Simulation summary

YAu in Cmcm by PBEsol → total EPC strength λ 0.355, electron mean free path (EMFP) at 300 K 6.388 nm
orthorhombic osmium diboride, ε_biax = -2% in the (001) plane by PBEsol → total EPC strength λ 0.411, electron mean free path (EMFP) at 300 K 8.236 nm; vs experimental value: unstrained OsB2 (Pmmn): electron–phonon coupling constant 0.5 (by McMillan's formula, inverted McMillan formula)
ordered Mo0.375W0.625 in #25 by r2SCAN → total EPC strength λ 0.283, electron mean free path (EMFP) at 300 K 10.12 nm